Calculated properties

r2SCAN run on Na2Cu3Ge4O12 in #2 finished: second-order elastic constant C24 = 3.1 GPa, second-order elastic constant C25 = -3.9 GPa, second-order elastic constant C26 = 25.7 GPa, second-order elastic constant C34 = 16.2 GPa, second-order elastic constant C35 = -23.1 GPa, second-order elastic constant C36 = 10.0 GPa
r2SCAN run on Y3IrPd2Al3 in P31m, neutral Y-on-Al antisite, 27-atom cell, from the pure elements finished: defect formation energy = 1.25 eV
r2SCAN run on monoclinic double perovskite Sr2YNbO6 finished: formation energy relative to the convex hull = 0.0 meV atom⁻¹, cohesion energy = 6.51 eV per atom, crystal density = 5.34 g cm⁻³
r2SCAN run on Ti5Al2C3 in R-3m finished: formation energy = -0.85 eV per atom
r2SCAN run on HgZn(SCN)4 in #82 finished: V_zz(Zn) = 1.13 ×10²¹ V/m², asymmetry parameter of the electric field gradient at Zn = 0.00, absolute value of eQV_zz/h at the zinc nucleus = 3.32 MHz, highest NQR transition frequency for Zn = 0.997 MHz, asymmetry parameter of the electric field gradient at C = 0.01
HSE06 run on K3Na3ScCl8 in #166 finished: theoretical bandgap energy = 1.67 eV
AMSET (on r2SCAN's bands) run on GaS in #166 finished: electron mobility μ_n in the solar cell = 92.2 cm²/(V s), hole mobility in the cell = 69.0 cm²/(V s)
HSE06 run on GaSiO3 in P-31m finished: theoretical bandgap energy = 5.44 eV
WC run on Sc3TiNi2 in #123 finished: density of electronic states g(E) within roughly 0.4 eV on either side of the Fermi level = 1.031 states/eV per atom
r2SCAN+rVV10 run on BaCa5As4 in #12 finished: formation energy = -1.29 eV per atom
r2SCAN run on (211)-oriented Ga2SiSe surface in #122 finished: surface energy = 0.76 J m-2
HSE06 run on Cu3As4O6F6 in #8 finished: theoretical bandgap energy = 3.44 eV
r2SCAN run on UTcC2 in Pnma, (111) surface, ending in C (out of UC) over U, Tc, C, Tc, U (out of UC) and 4 C finished: outward displacement of the outermost C atoms relative to the slab centre = -0.26 Å
r2SCAN+rVV10 run on ZnIn2TeSe3 in P1, self-trapped hole (remark: no self-trapped carrier was found) finished: self-trapping energy = 0.00 eV
r2SCAN+rVV10 run on EuAg12Cd5Sn5SiTe12Se12 in #5 finished: shear modulus of elasticity = 12 GPa, elastic modulus = 33 GPa
r2SCAN+D3(BJ) run on W3ReS8 in P-6m2, +1.5% biaxial strain in the (0001) plane, other dimensions held finished: mean nearest-neighbour distance = 2.409 Å, shortest S nearest-neighbour distance = 2.380 Å, longest S–neighbour distance in the first coordination sphere = 2.419 Å
HSE06 run on V2CrS4Se2 in #156, +2.25% biaxial strain parallel to (0001) finished: theoretical bandgap energy = 0.00 eV
HSE06 run on cubic BaF2 in Fm-3m, Cl on F's site finished: (+2/0) CTL above the VBM = 1.74 eV, (+2/0) CTL below the CBM = 7.03 eV, (0/-1) CTL above the VBM = 8.69 eV, (0/-1) CTL below the CBM = 0.08 eV
HSE06 run on Cu2CdSiS4 in #31, P(Si) defect finished: (+1/-1) CTL above the VBM = 1.71 eV, (+1/-1) CTL below the CBM = 0.62 eV
r2SCAN+U run on W2O5 in #65 finished: theoretical insulating-spin bandgap = 3.00 eV
r2SCAN run on Hf2Mn2Al in P4/mbm finished: DOS at E_F with SOC = 0.61 per eV per atom, cohesive energy E_c including the spin-orbit interaction = 4.60 eV per atom
BEEF-vdW run on Ni2AgCu2Al5 in C2/m, +2.4% biaxial strain in the (010) plane finished: density of electronic states g(E) within roughly 0.2 eV on either side of the Fermi level = 0.300 states/eV per atom
r2SCAN run on Co2RhSe4 in P-1 finished: formation energy = -0.36 eV per atom
r2SCAN run on CaBiGaO4 in #63 finished: formation energy relative to the convex hull = 92 meV atom⁻¹, cohesion energy = 4.73 eV per atom, crystal density = 6.17 g cm⁻³, energy of formation including the spin-orbit interaction = -2.013 eV per atom
r2SCAN+D3(BJ) run on C4OS5 in #7, under 4 GPa finished: V/N = 15.1 Å³/atom [lab value: C4OS5 (Pc) at ambient pressure: volume 18.66 Å³/atom (294 K, diffraction)]
r2SCAN+rVV10 run on amorphous As0.5Te0.3Sb0.2 (remark: a learned potential made the glass) finished: harmonic c_V at 500 K = 0.246 J g⁻¹ K⁻¹, harmonic c_V at 600 K = 0.247 J g⁻¹ K⁻¹
r2SCAN run on La2Si in #62 finished: V_zz(Si) = -1.08 ×10²¹ V/m², asymmetry parameter of the electric field gradient at Si = 0.86
Boltzmann equation in r2SCAN+rVV10 run on Ga4GeSb2Te in #121 finished: relative coherence contribution to the lattice thermal conductivity at 300 K (BTE, r2SCAN) = 0.77 %, lattice thermal conductivity anisotropy ratio κ_max/κ_min at 300 K (BTE, r2SCAN) = 1.14, κ_lat along the lowest-conductivity axis (T = 300 K, BTE, r²SCAN) = 12.35 W/(m·K), average phonon broadening relative to mode frequency at 300 K from the BTE with the r2SCAN functional = 0.76 %, r2SCAN BTE lattice thermal conductivity at 300 K, averaged over x, y and z = 13.47 W/(m·K)
HISS run on Ag2In in #63, -0.75% biaxial strain parallel to (001) finished: density of electronic states g(E) within roughly 0.2 eV on either side of the Fermi level = 0.238 states/eV per atom, total energy per atom referenced to zero strain = 0.931 meV atom⁻¹, mean in-plane stress (negative in compression) = -0.835 GPa
r2SCAN+D3(BJ)-ATM run on K2LiScI3Br3 in #8 finished: average ε_∞ = 3.576, orientationally averaged refractive index in the long-wavelength limit = 1.891
r2SCAN+rVV10 run on (106)-oriented AgZnGaS3 surface in #122 finished: surface energy = 0.68 J m-2
r2SCAN+rVV10 with HSE06 band edges run on Mg3Sb2 in #164, Fe(Mg) defect, Wyckoff position 2d (1/3, 2/3, 0.37) (remark: further charges may be stable) finished: number of unpaired electrons in the +1 charge state = 5, number of unpaired electrons in the 0 charge state = 4, number of unpaired electrons in the -1 charge state = 3